compound & symmetry & system & functional & remark & result & expt. \\
\hline
InZr$_{2}$C MAX phase & - & - & r2SCAN with spin–orbit coupling & The undoped crystal's own electrons and holes change the coefficient by 10 μV/K or more up to 10²¹ per cm³ at 300 K, up to 10²¹ at 600 K and up to 10²¹ at 900 K, and the second set's often at heavier doping and lower temperature too. Those values hang on the overlap, and on giving electrons and holes the same relaxation time. r2SCAN can close a real gap. HSE06 gives these bands no gap & undoped Seebeck coefficient at room temperature in the density-of-states scattering model -2 μV K⁻¹; undoped Seebeck coefficient at 900 K in the density-of-states scattering model -6 μV K⁻¹ & - \\
HfNbC2 & R-3m & (0001) surface, ending in half a plane of Nb over C & DFT (r2SCAN) & - & tensile surface stress τ averaged over in-plane directions -1.5 N/m & - \\
Fe2Ni3 & R-3m & - & DFT (r2SCAN) & - & d ln M/d ln V 0.55; bulk modulus (K) 195 GPa & - \\
TlSb(AsO4)2 & P-3 & - & DFT (r2SCAN) & - & highest phonon frequency ω$_{max}$ 969 cm^-1; frequency of the highest longitudinal optical (LO) mode at the Γ point 967 cm^-1 & - \\
BaCaSe2 & R3m & - & r2SCAN+rVV10 & - & size of the Ca NMR quadrupolar coupling C$_{Q}$ 0.331 MHz; highest ν$_{NQR}$(Ca) 0.071 MHz & - \\
BaB$_{2}$S$_{4}$ & P2$_{1}$/c & temperature: 600 K & DFT (r2SCAN) & - & phonon frequency at 50% of cumulative κ$_{lat}$ (grain size 100 nm) 51 cm^-1; phonon frequency at 90% of cumulative κ$_{lat}$ (grain size 100 nm) 314 cm^-1 & - \\
ordered Hg$_{0.5}$Zn$_{0.5}$S & Pmn2$_{1}$ & - & DFT (r2SCAN) & signs depend on the cell's orientation & EO coefficient r33 7.63 pm/V; EO coefficient r51 -4.25 pm/V; EO coefficient r13 -4.15 pm/V; EO coefficient r23 -2.17 pm/V; EO coefficient r42 -1.74 pm/V & - \\
GaIr$_{7}$ & Fm$\bar{3}$m & - & DFT (r2SCAN) & - & compression modulus 342 GPa & - \\
C$_{9}$H$_{11}$N$_{3}$O$_{2}$ & Cc & - & r2SCAN+rVV10 & - & electron effective mass along a direction 15° from [001] 16 m_0; m$_{e}$* at 15° from the (100) plane normal 34 m_0 & - \\
1T-CrSe$_{2}$ & - & - & r2SCAN+rVV10 & - & area-normalized exfoliation energy 29.6 meV/Å^2; exfoliation energy without dispersion correction 11.88 meV/Å^2 & - \\
ZnCd$_{2}$S$_{3}$ & P6$_{3}$mc & - & PBEsol+U+SOC & - & calculated E$_{g}$ 1.2 eV & - \\
Ta2AlC MAX phase & P63/mmc & at 5 GPa & HSE12s+SOC & - & calculated E$_{g}$ 0.0 eV & Ta2AlC (211 MAX phase, P63/mmc) at ambient pressure: band gap = 0 eV (a metal, no gap) \\
U$_{3}$InO$_{10}$ & P$\bar{1}$ & - & r2SCAN+U & - & per-atom electron population of the occupied In(5s) states 0.6; In 5s-band center vs. VBM (occupied states) -6.48 eV; per-atom electron population of the occupied In(5p) states 0.6; In 5p-band center vs. VBM (occupied states) -4.41 eV; per-atom electron population of the occupied U(6d) states 1.6; U 6d-band center vs. VBM (occupied states) -4.23 eV & - \\
Mo$_{6}$RbSe$_{7}$ & R$\bar{3}$ & - & DFT (r2SCAN) & - & per-atom electron population of the occupied Rb(4p) states 6.0; occupied Rb 4p band center relative to the Fermi level -11.53 eV; per-atom electron population of the occupied Mo(4d) states 5.2; occupied Mo 4d band center relative to the Fermi level -2.50 eV; per-atom electron population of the occupied Se(4p) states 4.5; occupied Se 4p band center relative to the Fermi level -3.23 eV & - \\
C12H12BIN8Pb & P-1 & (010) surface, ending in I over N, from the bulk band edges & hybrid DFT (HSE06) & - & conduction band minimum below the vacuum level 1.9 eV & - \\
cubic pyrochlore Y$_{2}$Ge$_{2}$O$_{7}$ & - & N replacing O, Wyckoff position 48f (0.42, 0.12, 0.12) & r2SCAN with HSE06 band edges & further charges may be stable & 0–0 transition energy for electron capture starting from charge state 0 2.81 eV; lattice relaxation energy for electron capture by the 0 charge state 1.22 eV; mean energy of the phonons coupled to electron capture by a center of charge 0 59 meV; lower-bound Huang-Rhys factor for capture of an electron by the defect with charge 0 20.8; emission maximum assuming radiative electron capture by a center of charge 0 1.59 eV & - \\
TiSnO$_{3}$ & Amm2 & at the lattice parameters of GeTiO$_{3}$ & hybrid DFT (HSE06) & - & calculated E$_{g}$ 2.1 eV & unstrained TiSnO3 (R-3): band gap = 1.82 eV (powder, diffuse reflectance) \\
CdHgZn2Te4 & P-4m2 & Ga substituting for Hg, 1 in 4 & DFT (PBEsol) & - & substitutional energy 0.4 eV & - \\
C$_{15}$H$_{7}$BBr$_{4}$F$_{2}$N$_{2}$ & C2/c & - & r2SCAN+rVV10 & - & size of the N NMR quadrupolar coupling C$_{Q}$ 2.23 MHz; highest ν$_{NQR}$(N) 1.99 MHz; principal EFG component V$_{zz}$ at the F site 14.9 ×10²¹ V/m²; η$_{Q}$(F) 0.06 & - \\
AlCoNi$_{2}$ & I4/mmm & - & DFT (r2SCAN) & - & saturation magnetisation μ_0M_s 0.56 T; spin polarization ratio at the Fermi level -24 % & - \\
ZnBa$_{3}$Ge$_{2}$O$_{8}$ & P$\bar{3}$m1 & - & DFT (r2SCAN) & - & E above hull 42 meV per atom; E$_{coh}$ per atom 5.17 eV per atom; density ρ 5.94 g/cm³ & - \\
SrF & P4/nmm & - & r2SCAN+rVV10 & - & ⟨q$_{Bader}$⟩(Sr) 0.91 e; ⟨q$_{Bader}$⟩(F) -0.90 e & - \\
Sc2MnFe2 & Pmmn & - & DFT (r2SCAN) & - & formation energy from the elements 0.0 eV per atom & - \\
FeZrSb & P6$_{3}$mc & (11$\bar{2}$0) slab, slab thickness = 10.8 Å & DFT (LDA) & doubtful: it includes the strain energy of another functional's geometry & surface energy γ 2.0 J m-2 & - \\
La4Cu3Ge & Pmm2 & - & DFT (r2SCAN) & - & V/N 26 Å3/atom & - \\
Cr$_{5}$HgSe$_{8}$ & C2/m & - & DFT (r2SCAN) & - & ω$_{p}$ 1.12 eV; root mean square (RMS) electron velocity on the Fermi surface 1.84 ×10⁵ m/s; interconnect figure of merit ρλ 78.1 ×10⁻¹⁶ Ω m²; lowest free-carrier plasma energy 0.71 eV; maximum Drude plasma frequency 1.55 eV; resistivity × MFP along the best axis 42.6 ×10⁻¹⁶ Ω m² & - \\
Ga$_{4}$Au$_{3}$Sr$_{2}$Si$_{2}$ & Cmmm & - & DFT (r2SCAN) & - & bulk resistivity times mean free path along the axis where the product is largest 34.4 ×10⁻¹⁶ Ω m² & - \\
Al$_{3}$PtSc$_{2}$ & R$\bar{3}$m & - & DFT (r2SCAN) & - & DOS(E$_{F}$) 0.66 per eV per atom & - \\
AgZrSi & P$\bar{6}$m2 & - & DFT (r2SCAN) & - & unscreened intraband plasma energy 2.67 eV; lowest unscreened intraband plasma energy over electric-field directions 2.30 eV; lowest plasmon energy 4.41 eV; above-plasmon transparency window width 0.00 eV; solar absorptance at zero transmittance 46 %; light transmittance τ$_{v}$ of a 10 nm layer 24 % & - \\
Ir$_{2}$Rh & I4/mmm & - & PBEsol+SOC & - & N(E) within ~0.2 eV of E$_{F}$ 1.022 states/eV per atom & - \\
Rh$_{2}$In$_{2}$O$_{7}$ & Fd$\bar{3}$m & - & DFT (r2SCAN) & - & Curie temperature (Tc) 260 K; mean-field estimate of the ordering temperature 337 K; θ$_{CW}$ 337 K; energy span of the magnon dispersion 218 meV & - \\
Fe$_{2}$CuRbCl$_{8}$ & C2/m & - & r2SCAN+U+rVV10 & - & θ$_{CW}$ -19 K & - \\